melilite-type Ba2FeGe2O7 by r²SCAN+U -> crystallographic density Dx 4.90 g cm⁻³, decomposition energy ΔEd (compound minus competing phases) -20 meV atom⁻¹
MnPdAu2 [I4/mmm] by PBE -> crystallographic density Dx 14.05 g cm⁻³, decomposition energy ΔEd (compound minus competing phases) -19 meV atom⁻¹, E_coh 3.60 eV per atom, density of states at the Fermi energy 0.34 per eV per atom
TiNbMoAl5 [P4/mmm] by PET-OMat-S (machine-learned potential) -> ΔHf -0.25 eV per atom
hawleyite (cadmium sulfide), +2.25% biaxial strain in the (110) plane by r2SCAN -> computed direct band gap 1.419 eV [measured: unstrained CdS (sphalerite, F-43m): band gap = 2.42 eV (298 K)]
D022 TaNi3 [I4/mmm] by EAM (force field) -> cell volume per atom 11.9 Å³ per atom [measured: volume = 12.26 Å³/atom (diffraction)]
Zn2STe [P3m1], -1% biaxial strain in the (0001) plane by HSE06@PBE -> computed Eg 1.05 eV [measured: unstrained ZnS0.5Te0.5 (alloy): band gap = 2.36 eV]
Ba2InS3Br [Amm2] by r²SCAN+rVV10 -> crystallographic density Dx 4.38 g cm⁻³, decomposition energy ΔEd (compound minus competing phases) 47 meV atom⁻¹, E_coh 4.43 eV per atom
SrAl2Ge2 [I4/mmm] by r2SCAN -> crystallographic density Dx 4.26 g cm⁻³, decomposition energy ΔEd (compound minus competing phases) 78 meV atom⁻¹, E_coh 3.76 eV per atom, density of states at the Fermi energy 0.12 per eV per atom
In2Ga3As5 [C2] by r2SCAN -> computed Eg 0.53 eV [measured: Ga0.6In0.4As (alloy, F-43m): band gap = 0.9 eV (polycrystal, direct, n-type, extrapolated to 0 K, optical absorption)]
Rb2PbMgBr6 [C2/m], gap: HSE06, wavelength: 589, thickness: 500 by r²SCAN with independent particles and HSE06's gap, at long wavelengths -> zero-frequency IPA refractive index n(0) 1.90, Δn(ω→0) in the IPA 0.013
ZrSSe [P3m1], two-dimensional (2D) nanosheet, 2 layers by PBE+D3(BJ) -> energy of cleavage 0.44 J/m2
Sr2Cu3O4Br2 [I4/mmm] by r²SCAN+rVV10 -> largest site-resolved magnetic moment 0.66 Bohr magnetons
KFe2SbO5 [P2/c] by r²SCAN+U -> cell volume per atom 15.1 Å³ per atom
Al2AsSb [P-4m2], +2% biaxial strain in the (001) plane by PBE -> computed direct band gap 0.651 eV
silver antimony sulfide [C2] by r²SCAN+rVV10 -> cell volume per atom 22.4 Å³ per atom [measured: AgSbS2 (C2/c): volume = 23.17 Å³/atom (diffraction)]
Bi2MgI2 [R-3m], temperature: 300, bands: hse06, carriers: holes, doping: 19 by AMSET (r²SCAN's bands fitted to HSE06's, with spin-orbit coupling) -> hole POP scattering rate at 300 K (undoped crystal) 35.8 per ps, thermoelectric power from AMSET for 10¹⁹ holes/cm³ at 300 K 252 uV/K
YNb3O6 [C2/m] by r2SCAN -> magnetic moment 0.00 Bohr magnetons per atom
Li2InGaO4 [I-4] by HSE06 -> cell volume per atom 11.8 Å³ per atom
Li2CoO3 [Fddd] by r²SCAN+U -> crystallographic density Dx 4.22 g cm⁻³, decomposition energy ΔEd (compound minus competing phases) -9 meV atom⁻¹
TiSi2O6 [C2] by WC -> hole effective mass (harmonic mean over directions) 2.683 mₑ
FeIr [Pm-3m], double counting: fixed, kelvin: 600 by PBEsol+DMFT at 600 K with a fixed double counting, paramagnetic -> PM-state E_gap (DMFT) 0.0 eV, DMFT long-time local moment along one axis in the paramagnetic state, maximum over sites 2.5 Bohr magnetons, largest single-axis instantaneous local moment from dynamical mean-field theory 2.79 Bohr magnetons
NaInSe2 [R-3m] by r2SCAN -> crystallographic density Dx 5.10 g cm⁻³, decomposition energy ΔEd (compound minus competing phases) -45 meV atom⁻¹, E_coh 3.14 eV per atom
NbTaMo2 [Fm-3m] by PET-OMAD-S (machine-learned potential) -> isotropic aggregate VP 4.857 km/s, shear sound speed (polycrystalline) 2.133 km/s, elastic-constant Debye temperature TD 282.8 K
NaVF6 [R-3] by r²SCAN+U -> ΔHf -2.93 eV per atom